Crystal	Space group	Case	Functional	Calculated energy gap [eV]	experiment
Ag₂GeSe₄Sr	I222	-	HSE06	0.73	-
GeO₂ (germania)	Ia3̄	-	HSE06	4.75	GeO2 (rutile, P42/mnm): band gap 4.6 eV (single crystal, spectroscopic ellipsometry)
wolframite-type magnesium tungstate	P2/c	+1% (001) biaxial strain	GW (G0W0@r2SCAN)	5.35	unstrained MgWO4 (wolframite, P2/c): band gap 4.06 eV (direct, optical absorption)
Pd3Cu	P63/mmc	(0001) surface, 11.1 Å film	HSE06	0.00	-